We ran r²SCAN on Ca2MgAg (space group Amm2, no. 38) and found that its bare conduction-electron plasma energy E_p is 4.94 eV, its minimum unscreened plasma energy over polarizations is 4.53 eV, its lowest plasmon energy ħω_pl is 9.51 eV, its plasmonic FOM (−Re ε/Im ε) at 633 nm is 2.3, its solar absorptance of an opaque sample is 20 % and its VLT (10 nm film) is 54 %. We ran HSE06+D3 on CsYZn2Te4 (space group P-3m1, no. 164) and found that its computed band gap E_g is 1.59 eV. When Rb3Ag2F6 (space group I4/mmm, no. 139) is calculated with r²SCAN, the modulus of elasticity in shear is 16 GPa and the Young's modulus is 43 GPa. We ran r²SCAN on CuFeCrO4 (space group P4122, no. 91) and found that its T_Curie is 343 K, its molecular-field ordering temperature is 513 K, its Curie–Weiss temperature is -498 K, its magnon energy bandwidth is 154 meV, its magnon stiffness is 892 meV Å² and its exchange stiffness is 4.9 pJ/m. We ran r²SCAN on the (110) surface of CuZn2AlSe4 (space group I-42m) (ending in CuAlSe2 over Zn2Se2, from the bulk band edges) and found that its CBM depth below vacuum is 3.88 eV. We ran r²SCAN+U on SrMnNpO5 (space group P-1, no. 2) and found that its magnitude of the Mn spin magnetic moment with spin-orbit coupling is 3.92 μ_B, its magnitude of the Np spin magnetic moment with spin-orbit coupling is 1.13 μ_B and its net μ_spin (SOC) is 5.93 μB per formula unit. We ran r²SCAN on LaPdGa3 (space group I-4m2, no. 119) and found that its color coordinate L* is 77, its CIELAB a* is 0.00, its b* value is -2 and its C* value in CIELAB color space is 2. We ran RPA@r²SCAN on TaSi (space group Cmcm, no. 63) and found that its ΔE_f is -0.38 eV per atom. We ran PET-OMat-S (machine-learned potential) on the (100) surface of Mn3Zn2Ga2 (space group C2/m, no. 12) (4.5 Å thick) and found that its surface energy σ is 1.19 J m-2. When CrHfTaC3 (space group Imm2, no. 44) is calculated with GGA-PBEsol, the density of states within about 0.4 eV of the Fermi energy is 0.452 states/eV per atom, the spin polarisation of the electronic states near the Fermi level is 38.56 % and the highest spin moment of any atom is 1.914 μ_B. We ran r²SCAN on CaLaPuN3 (space group P21/m) and found that its magnitude of the Pu spin magnetic moment with spin-orbit coupling is 3.54 μ_B and its net μ_spin (SOC) is 3.85 μB per formula unit. We ran r²SCAN+U on Bi2CoAlO6 (space group R3) (remark: signs depend on the cell's orientation) and found that its piezoelectric charge constant (d11) is 2.0 pC/N, its piezoelectric charge constant (d14) is -1.5 pC/N, its piezoelectric charge constant (d15) is 50.4 pC/N, its piezoelectric charge constant (d22) is 13.2 pC/N, its piezoelectric charge constant (d31) is 1.6 pC/N and its piezoelectric charge constant (d33) is 17.8 pC/N. We ran HSE06+D3 on a sheet of zirconium diselenide (space group P-6m2, no. 187) (3-layer) (remark: doubtful) and found that its CBM depth below vacuum is 5.47 eV. As measured, ZrSe2 (P-3m1) has a surface electron affinity of 5.02 eV ((001) face, photoemission threshold minus known band gap). We ran HISS on Ba2TaSnO6 (space group P4/mmm) (-0.75% uniaxial strain along [110]) and found that its cell volume per atom is 14.0 Å³/atom. We ran LDA on Ti2Pt2GeSn (space group R3m) and found that its lowest optical phonon frequency at Γ (imaginary shown as negative) is 82.24 cm⁻¹. When Sn_In in ZnInAlO4 (space group Cmcm, no. 63) (defect formation energy minimized over growth conditions) is calculated with r²SCAN with HSE06 band edges, the ΔE_f(q = +1) with the Fermi energy at the VBM is -2.53 eV and the ΔE_f(q = 0) with the Fermi energy at the VBM is 0.77 eV. When CsAuBr2I (space group I4/mmm, no. 139) is calculated with PET-OMAD-S (machine-learned potential), the lowest optical phonon frequency at Γ (imaginary shown as negative) is 16.25 cm⁻¹. We ran r²SCAN on a-Al31.4Si11.6O30.2N26.8 (remark: a learned potential made the glass) and found that its ε(0) is 9.807. We ran r²SCAN on Sc3Te2S2 (space group C2/m) and found that its V_zz(Te) is 3.47 ×10²¹ V/m², its EFG asymmetry (Te) is 0.67, its V_zz(S) is -1.82 ×10²¹ V/m², its EFG asymmetry (S) is 0.59, its S quadrupolar coupling magnitude is 3.06 MHz and its max. NQR freq. (S) is 1.62 MHz. We ran r²SCAN+DMFT at 600 K with a fixed double counting, paramagnetic on Fe2Ir (space group Cmcm) and found that its charge gap of the paramagnetic DMFT solution is 0.0 eV, its largest DMFT instantaneous local moment m_inst along the spin quantisation axis is 2.65 μ_B and its largest screened local moment along one axis from paramagnetic DMFT is 2.36 μ_B. We ran r²SCAN with HSE06 band edges on Si_Ge in Ca3Ge4 (space group P63/m, no. 176) (2d (2/3, 1/3, z) with z = 0.25, growth limit where the defect's ΔH_f is lowest) and found that its ΔE_f(q = 0) with the Fermi energy at the VBM is -0.07 eV. When Mg3Ag3Al2 (space group Immm, no. 71) is calculated with r²SCAN, the volumetric mass density is 5.28 g/cm³. We ran HSE on ordered Mg0.75Hg0.25Te (space group P-43m, no. 215) and found that its computed minimum vertical band gap is 1.960 eV. When TiPoO4 (space group Pc, no. 7) is calculated with r²SCANh, the total magnetic moment per atom is 0.00 μ_B/atom.